Simulation summary

rock-salt mercury(II) selenide, under 1.5 GPa pressure
functional: HSE06 hybrid DFT
density of states within about 0.2 eV of the Fermi level: 0.392 states/eV per atom
mean Fermi velocity: 6.788 10⁵ m/s

triclinic C18H30CdN4O6S2 (space group P-1)
functional: r2SCAN + SOC
valence spin splitting: 0.00 meV
valence spin splitting coefficient α: 0.00 eV Å
conduction spin splitting: 0.00 meV
conduction spin splitting coefficient α: 0.00 eV Å

SrCa3TeS3 (space group Amm2)
functional: HSE06 hybrid DFT
calculated band gap: 2.61 eV

monoclinic Na2Ca3PuO6 (space group C2/m)
functional: r2SCAN meta-GGA
volume: 13.7 Å³/atom

amorphous Ni63W20B17
functional: r2SCAN meta-GGA
remark: a learned potential made the glass; this method failed its lab check
total thermal conductivity (600 K): 11.2 W/(m K)

orthorhombic K2CuAs (space group Cmcm)
functional: r2SCAN and r2SCAN+rVV10
electronic permittivity: 5.98
ionic permittivity: 4.09
refractive index: 2.45
birefringence: 0.542
reflectance below the gap: 0.176
electronic polarisability: 16.1 Å³ per formula unit

monoclinic Li3TbEr2Se6 (space group C2/m)
functional: r2SCAN meta-GGA
formation energy: -1.96 eV/atom

cubic ScZrPdPt (space group F-43m)
functional: r2SCAN meta-GGA
mean Bader charge (Sc): 1.64 e
mean Bader charge (Zr): 1.68 e
mean Bader charge (Pd): -1.32 e
mean Bader charge (Pt): -1.99 e

hafnium zirconate (space group Pc), nearest-neighbor La_{Zr}–W_{Hf} pair, chemically ordered alloy
functional: HSE06 hybrid DFT
net spin moment (charge +2): 1 μB
net spin moment (charge +1): 0 μB
net spin moment (charge 0): 1 μB
net spin moment (charge -1): 2 μB
net spin moment (charge -2): 3 μB
net spin moment (charge -3): 2 μB

tetragonal CuInSiS4 (space group I-4)
functional: r2SCAN meta-GGA
bulk modulus: 47 GPa

cubic Pd3Cu3B (space group Fd-3m)
functional: r2SCAN meta-GGA
unscreened plasma energy of free electrons: 3.81 eV
plasmonic quality −ε1/ε2 at 633 nm: 0.15
sunlight absorbed by an opaque piece: 35 %
daylight through a 10 nm film: 22 %
mean interband ε2 from 800 to 2500 nm: 51

orthorhombic In3AsSb2 (space group Pmm2)
functional: GGA-PBEsol
lowest optical phonon at the zone centre (negative if imaginary): 32.14 cm⁻¹
mean lattice thermal conductivity at 300 K: 8.000 W/(m K)
mean lattice thermal conductivity at 300 K with a single isotope of each element: 8.019 W/(m K)

tetragonal Ti2FeNi9 (space group P4/mmm)
functional: r2SCAN meta-GGA
elastic constant (C11): 305 GPa
elastic constant (C12): 168 GPa
elastic constant (C13): 165 GPa
elastic constant (C33): 308 GPa
elastic constant (C44): 143 GPa
elastic constant (C66): 141 GPa

NaAlSiO4 (space group Pca21), Al on Si's site, site 4a at 0.22 0.05 0.37, in the growth that favours it most
functional: r2SCAN with HSE06 band edges
formation energy with Fermi level in mid gap: 0.78 eV

cubic Fe6SiGe (space group Pm-3), superlattice with a 1 + 1 repeat
functional: HSE06 hybrid DFT
magnetic moment: 2.10 μB/atom

A15 V3Sn
functional: GGA-PBEsol
lattice constant a: 4.900 Å
experimental value: a = 4.975 Å (diffraction)

tetragonal Pd4BiAs2 (space group P4_2/mnm)
functional: r2SCAN meta-GGA
states at the Fermi level per eV per atom of its element (Pd 4d): 0.24
states at the Fermi level per eV per atom of its element (Bi 6s): 0.007
states at the Fermi level per eV per atom of its element (Bi 6p): 0.34
states at the Fermi level per eV per atom of its element (As 4s): 0.038
states at the Fermi level per eV per atom of its element (As 4p): 0.38

anti-CdI2-type Ti2O (space group P-3m1)
functional: r2SCAN meta-GGA
calculated band gap: 0.00 eV

rhombohedral Pb2Si6C7Ge (space group R3m)
functional: GGA-PBEsol
density of states within about 0.4 eV of the Fermi level: 0.113 states/eV per atom

MoW2N6 (space group C222)
functional: HSE06 hybrid DFT
remark: doubtful: it includes the strain energy of another functional's geometry
energy of mixing from WN2 and MoN2 in the P6422 structure: 2.743 meV/atom

orthorhombic Rb2MgSiS4 (space group Fddd)
functional: r2SCAN+rVV10 shifted to the HSE06 gap
onset of direct absorption at 1 per μm: 4.79 eV
calculated onset above band gap: 0.72 eV
onset of direct absorption at 10 per μm: 5.16 eV
direct absorption at 589 nm: 0.00 per μm
efficiency of an ideal solar cell 0.5 μm thick by direct absorption: 0.0 %

triclinic Cd5Zn2Se3Te4 (space group P1), point defect Mg_{Cd} (site 5 of 5), on 1 of 10 sublattice sites
functional: HSE06 hybrid DFT
substitution energy: -1.07 eV

Tl3Bi2NpS6 (space group C2/m)
functional: r2SCAN+rVV10 shifted to the HSE06 gap
refractive index at long wavelengths: 3.07
electronic permittivity: 9.40
refractive index at 589 nm: 3.50
birefringence at long wavelengths: 0.014
birefringence at 589 nm: 0.082
onset of direct absorption at 1 per μm: 1.77 eV

ScSe2 (space group C2/m), (001) surface, 15.7 Å film
functional: HISS
calculated band gap: 1.91 eV